compound; space group; case; measured; functional; remark; result
PtPd2La; P4/mmm; -; -; phonons alone in r2SCAN, at 300 K; -; mean free path of electrons at 300 K in r2SCAN 22.3 nm
OsRu3Si4; Im-3m; -; -; DFT-PBEsol; -; formation energy -0.64 eV/atom
Fe6Sr5O18; R3m; -; -; DFT (r2SCAN); -; energy above competing phases 76 meV/atom
chromium sulfide bromide (CrSBr); Pmmn; -; optical gap 1.37 eV (20 K, exciton resonance from polarised reflectance); hybrid DFT (HSE06); -; calculated least direct gap 1.78 eV
InTaS3I; Pmmn; -; -; r2SCAN+rVV10; -; volume 27.6 Å³/atom
PbAs; Fm-3m; -; -; PBEsol with the coupling to phonons; -; Sommerfeld coefficient γ 3.26 mJ/(mol K²)
SnAgNi2; Fm-3m; -; -; PET-OMat-S (machine-learned potential); without LO-TO splitting; highest zone-center phonon frequency 198 cm-1
B3 zinc oxide; -; -; ZnO (P63mc): volume 11.80 Å³/atom (diffraction); rSCAN; -; volume 11.8 Å³/atom
Rb2MnF5; P4/mmm; -; -; DFT (r2SCAN); -; "density 3.53 g/cm³; energy above competing phases -13 meV/atom; cohesive energy 4.16 eV/atom"
tantalum (Ta); Im-3m; -; volume 18.06 Å³/atom (diffraction); RPBE; -; volume 18.6 Å³/atom
SnPdMgAg; F-43m; -; -; DFT-PBEsol; without LO-TO splitting; highest zone-center phonon frequency 223 cm-1
Suzuki phase CdNa6Cl8; -; -; -; DFT (r2SCAN); -; static dielectric constant 5.4
La2NiAlO6; C2/m; j: 0.45, double counting: following, kelvin: 600; -; PBEsol+DMFT at 600 K with J = 0.45 eV, paramagnetic; -; "paramagnet's gap by DMFT 0.4 eV; paramagnet's largest lasting local moment along one axis by DMFT 0.9 μB; largest instantaneous local moment along one axis by DMFT 1.25 μB"
Eu3AsBr3; Pm-3m; -; -; r2SCAN+U, with Eu²⁺ and U = 5 eV; -; "position of the lowest empty 4f level by r2SCAN+U 8.8 eV; position of the highest filled 4f level by r2SCAN+U -1.6 eV"
palladium diselenide (PdSe2); P2_1/c; -; -; r2SCAN+rVV10; -; calculated least direct gap 0.69 eV
Y2NbN3; Immm; -; -; DFT (r2SCAN); -; volume 13.0 Å³/atom
CuIr; P-3m1; -; -; SevenNet-0 (machine-learned potential); -; volume 13.5 Å³/atom
L12 Pd3La; -; -2% isotropic strain within the (001) plane; -; DFT-PBEsol; -; lowest optical phonon at the zone centre (negative if imaginary) 99.68 cm⁻¹
Bi2RbF7; P1; -; -; r2SCAN+rVV10; -; volume 17.0 Å³/atom
AlN: AlN with 1 C and 2 O added, and 2 N removed, in charge state −2, structure 2c7d47; -; -; -; PBEsol; -; energy from the start -0.55 eV
NaCl-type praseodymium bismuthide; -; -; -; r2SCAN+rVV10; -; volume 34.7 Å³/atom
Rb2PtC2; P-3m1; +3% biaxial strain in the (0001) plane; -; PET-OMat-S (machine-learned potential); -; "mean lattice thermal conductivity at 300 K 3.958 W/(m K); lattice thermal conductivity across the c axis at 300 K 0.696 W/(m K); lattice thermal conductivity along the c axis at 300 K 10.48 W/(m K); mean lattice thermal conductivity at 300 K with a single isotope of each element 3.993 W/(m K)"
Co2Na4Ge3O10; C2/m; -; -; r2SCAN+U; -; volume 10.7 Å³/atom
SrLi4As2; R-3m; -; -; DFT (r2SCAN); -; "density 3.28 g/cm³; energy above competing phases -13 meV/atom; cohesive energy 2.98 eV/atom"